DFT results

Ge3 Pt1 Sr1 (I4mm, tetragonal), lattice parameters set to SrNiGe3 values by PBEsol (remark: without LO-TO splitting) => highest zone-center phonon frequency 267 cm-1
B-Ta2O5 (C2/c), Se substituting for Ta, 1 in 12 by r2SCAN => lattice constant a 12.82 Å, lattice constant b 4.897 Å, lattice constant c 5.521 Å, mean distance from the doped site to its 6 nearest neighbours 2.049 Å, change in volume per atom 0.365 %
Pt3Hf on a-HfO2 by r2SCAN (remark: a learned potential made the glass) => work function of the parted electrode 4.39 eV, unrelaxed work of separation 2.33 J/m²
Sb1 Se4 V1 (C2/m, monoclinic) by r²SCAN+rVV10 => electron mass (along b) 0.21 m_e, electron mass (at 14° from a) 1.3 m_e, electron mass (at 14° from the normal to the ab plane) 8.8 m_e
Ag2 Pd7 Y3 (R-3m, rhombohedral) by r2SCAN => reflectance (450 nm) 59 %, reflectance (550 nm) 59 %, reflectance (633 nm) 60 %, reflectance (650 nm) 60 %
H1 O3 P1 Sn1 (Cc, monoclinic), T = 300 K by r²SCAN+rVV10 => median speed (heat carriers along the best direction) 2.1 km/s, median lifetime (heat carriers along the best direction) 10 ps
Se4 Te1 Zr1 (C2/m, monoclinic), two-dimensional (2D) nanosheet, thickness 1 layer by rVV10 (remark: doubtful) => mean electron effective mass 0.20 m_e
SrGeF6 (R-3), electrons by HSE06+SOC => Seebeck coefficient at 900 K (doping 1e+18 per cm³) -573 μV/K, Seebeck coefficient at 900 K (doping 1e+19 per cm³) -376 μV/K, Seebeck coefficient at 900 K (doping 1e+20 per cm³) -188 μV/K
Al1 Ga2 Ge2 Rh1 Sc3 (Amm2, orthorhombic) by r2SCAN => absorption of a small sphere in water (400 to 700 nm) 9.7 μm²/μm³, absorption of a small sphere in water (700 to 1350 nm) 3.6 μm²/μm³
LiMoO2 (R-3m) by HSE06 => sizes of the largest moments within atomic spheres (Mo) 1.56 μB
V0.733Mn0.267B (Cmcm), random alloy by r2SCAN => mixing energy 39.8 meV/atom, interaction parameter 0.407 eV per shared site, net spin moment 0.27 μB/atom, density 5.90 g/cm³, volume above Vegard's law 0.5 %
Ba1 Er2 Ni1 O5 (Immm, orthorhombic) by PBEsol+SOC => computed band gap 0.00 eV
Al1 Au4 Ca2 Zn3 (P-4m2, tetragonal) by r2SCAN => unscreened plasma energy of free electrons 5.11 eV, least unscreened plasma energy over polarisations 3.98 eV, lowest plasmon 8.23 eV, plasmonic quality −ε1/ε2 at 633 nm 1.3, sunlight absorbed by an opaque piece 23 %, daylight through a 10 nm film 33 %
RbBBr4 (Pmn21) by r²SCAN+rVV10 => energy above hull 16 meV/atom, cohesive energy 3.24 eV/atom, density 3.57 g/cm³
Au1 Mn1 Zn2 (I4/mmm, tetragonal) by r2SCAN => resistivity times mean free path along worst axis 11.5 ×10⁻¹⁶ Ω m², spin polarisation of current 65 %
RaNpS3 (Pnma) by r²SCAN+rVV10 => field gradient Vzz (Ra) -9.09 ×10²¹ V/m², field gradient's asymmetry (Ra) 0.69
Si2 W1 (C2/m, monoclinic) by PBEsol => volume 13.3 Å³/atom; vs experiment: Si2 W1 (I4/mmm): volume = 13.48 Å³/atom (diffraction)
Cs2SO4 (Pnma), Ba on Cs's site, site 4c at 0.01 0.25 0.2 by r²SCAN with HSE06 band edges (remark: further charges may be stable) => emission width at 300 K (hole capture at charge 0) 1.19 eV
As2 O7 Zr1 (C2/c, monoclinic), T = 300 K by r2SCAN => lattice thermal conductivity within one 100 nm grain (a) 4.0 W/(m K), lattice thermal conductivity within one 100 nm grain (b) 2.5 W/(m K), lattice thermal conductivity within one 100 nm grain (c) 4.0 W/(m K)
Ba4BiP2 (I-42d) by r²SCAN+rVV10 => quadrupole coupling size (Bi) 10.6 MHz, highest NQR line (Bi) 1.76 MHz, field gradient Vzz (P) -1.96 ×10²¹ V/m², field gradient's asymmetry (P) 0.17
Al1 In3 Nb12 (Pmmm, orthorhombic) by r2SCAN => electrons per atom (filled shells, Nb 4d) 4.3, band centre from the Fermi level (filled shells, Nb 4d) -1.78 eV, electrons per atom (filled shells, In 5s) 1.0, band centre from the Fermi level (filled shells, In 5s) -6.51 eV, electrons per atom (filled shells, In 5p) 2.3, band centre from the Fermi level (filled shells, In 5p) -2.59 eV
Cl2 I1 Ir1 (P-1, triclinic) by r²SCAN+rVV10 => electron mass (along [10−1]) 1.2 m_e, electron mass (at 16° from b) 2.0 m_e, electron mass (at 19° from [101]) 4.9 m_e
Bi1 Te3 Y4 (I4/mmm, tetragonal), (100) slab, 15.3 Å thick film by r²SCAN+SOC => density of states within about 0.2 eV of the Fermi level 0.454 states/eV per atom
S2 Se3 Te1 Y6 (C2/m, monoclinic) by r2SCAN => band centre from the Fermi level (filled shells, Se 4p) -5.01 eV, electrons per atom (filled shells, S 3p) 4.6, band centre from the Fermi level (filled shells, S 3p) -5.73 eV
Sc1 Zr3 (Imm2, orthorhombic) by r2SCAN => permittivity at 633 nm (ε1) -0.06, permittivity at 633 nm (ε2) 29
Ge1 I3 Rb1 (Pna21, orthorhombic) by a switching path (energies and Berry phases in r²SCAN+rVV10) => ideal switching field 7.7 MV/cm
SrY2Se4 (Pnma) by r²SCAN+rVV10 => gap slope with pressure -56.7 meV/GPa, computed gap slope with log volume 3.16 eV, computed least direct gap slope with log volume 3.16 eV, hydrostatic bulk modulus 55.6 GPa
Na1 O3 Te1 (R3, rhombohedral) by HSE06 => computed least direct gap 2.49 eV
CaAgZn2Ga2 (P-3m1) by r2SCAN => field gradient Vzz (Zn) 2.68 ×10²¹ V/m², field gradient's asymmetry (Zn) 0.00, quadrupole coupling size (Zn) 7.89 MHz, highest NQR line (Zn) 2.37 MHz, field gradient Vzz (Ga) 4.98 ×10²¹ V/m², field gradient's asymmetry (Ga) 0.00
tetra-auricupride (AuCu), (101) slab, 15.5 Å thick film by WC (remark: doubtful: it includes the strain energy of another functional's geometry) => surface energy 1.45 J/m2
Cd1 Te3 Zn2 (Cc, monoclinic), hole transport by r²SCAN+SOC => Seebeck coefficient at 600 K (doping 1e+18 per cm³) 556 μV/K, Seebeck coefficient at 600 K (doping 1e+19 per cm³) 359 μV/K, Seebeck coefficient at 600 K (doping 1e+20 per cm³) 175 μV/K, Seebeck coefficient at 600 K (doping 1e+21 per cm³) 57 μV/K
Bi2 Br7 Cs1 (P-1, triclinic) by r²SCAN and r²SCAN+rVV10 => electronic permittivity 4.32, ionic permittivity 7.10, refractive index 2.08, birefringence 0.075, reflectance below the gap 0.123, electronic polarisability 44.9 Å³ per formula unit